Computed values

r2SCAN+U gives F6 K2 Mn1 Na1 (#87) a mean atomic volume of 14 Å³/atom.
optB88-vdW gives Rb (Im-3m) a mean atomic volume of 71 Å³/atom. In experiments on it, the volume is 88.37 Å³/atom (77 K, diffraction).
r2SCAN gives As2 Ba1 Ra3 (#164) a mean atomic volume of 58 Å³/atom.
r2SCAN+rVV10 predicts that B1 La2 Si3 (#44) has a mean atomic volume of 19 Å³/atom.
r2SCAN gives Ir3 Mg1 Sr2 (#194) a mean atomic volume of 20 Å³/atom.
r2SCAN+rVV10 gives SbAs (Fm-3m) a mean atomic volume of 24 Å³/atom. As measured, SbAs (R-3m) has a volume of 25.35 Å³/atom (diffraction).
r2SCAN predicts that Mg2 P1 (#164) has a mean atomic volume of 23 Å³/atom.
r2SCAN+rVV10 predicts that ordered CsTe0.5Se1.5 (#8) has a mean atomic volume of 39 Å³/atom.
r2SCAN+U gives Ba2 Mn1 O9 Sr1 Tc2 (#166) a mean atomic volume of 14 Å³/atom.
PBE gives zinc-blende GaAs (F-43m) a mean atomic volume of 24 Å³/atom. When it is measured, the volume is 22.59 Å³/atom (diffraction).
r2SCAN gives NiCr2S4 (C2/m) a mean atomic volume of 16 Å³/atom.
SCAN predicts that InAlP2 (P3m1) (-3% biaxial strain in the (0001) plane) has a mean atomic volume of 22 Å³/atom.
r2SCAN gives CuHg2InSe4 (I-42m) a mean atomic volume of 27 Å³/atom.
r2SCAN+rVV10 predicts that Be4 I5 Sb1 (#25) has a mean atomic volume of 28 Å³/atom.
r2SCAN predicts that SrCaOs4As4 (Cmmm) has a mean atomic volume of 19 Å³/atom.
r2SCAN+rVV10 predicts that PbSb2O6-type calcium metaantimonate has a mean atomic volume of 13 Å³/atom. In the lab, it shows a volume of 13.27 Å³/atom (294 K, diffraction).
r2SCAN+rVV10 gives As4 I1 Na1 O6 (#191) a mean atomic volume of 18 Å³/atom.
r2SCAN+rVV10 predicts that Po1 Sn1 (#166) has a mean atomic volume of 35 Å³/atom.
PBEsol gives ZnTe (zinc telluride) a mean atomic volume of 28 Å³/atom. In experiments on ZnTe (F-43m), the volume is 28.22 Å³/atom (diffraction).
r2SCAN+U predicts that MgFe5O8 (F-43m) has a mean atomic volume of 11 Å³/atom.
AM05 gives ilmenite cadmium metatitanate (#148) a mean atomic volume of 12 Å³/atom. As measured, it has a volume of 11.85 Å³/atom (diffraction).
PBEsol gives layered LiRhO2 (R-3m) a mean atomic volume of 9 Å³/atom.
r2SCAN+rVV10 predicts that Ir1 Sn1 Y2 (#225) has a mean atomic volume of 23 Å³/atom.
r2SCAN+rVV10 gives Zn(IO3)2 (zinc iodate) (#4) a mean atomic volume of 14 Å³/atom.
HSE06 gives Li2SiF6 (lithium silicofluoride) (#159) a mean atomic volume of 10 Å³/atom.
SevenNet-0 (machine-learned potential) predicts that α-nickel sulphide (#194) (P = 5 GPa) has a mean atomic volume of 13 Å³/atom. Experiment gives NiS (P63/mmc) at ambient pressure a volume of 13.71 Å³/atom (300 K, diffraction).
r2SCAN+U predicts that La1 Mn2 O6 (#162) has a mean atomic volume of 12 Å³/atom.
PET-OMAD-S (machine-learned potential) gives rock-salt hafnium(III) nitride (#225) (biaxially strained by -1.2% in the (110) plane) a mean atomic volume of 11 Å³/atom. When unstrained HfN (Fm-3m) is measured, the volume is 11.53 Å³/atom (diffraction).
r2SCAN+U predicts that Fe1 O5 Rb1 Re1 (#12) has a mean atomic volume of 14 Å³/atom.
PBEsol predicts that Hf1 La4 O14 Ti3 (#166) has a mean atomic volume of 13 Å³/atom.
LAK gives rutile SnO2 (P42/mnm) a mean atomic volume of 12 Å³/atom. When SnO2 (P42/mnm) is measured, the volume is 11.91 Å³/atom (diffraction).
r2SCAN+rVV10 gives La1 Sb1 Zr1 (#139) a mean atomic volume of 28 Å³/atom.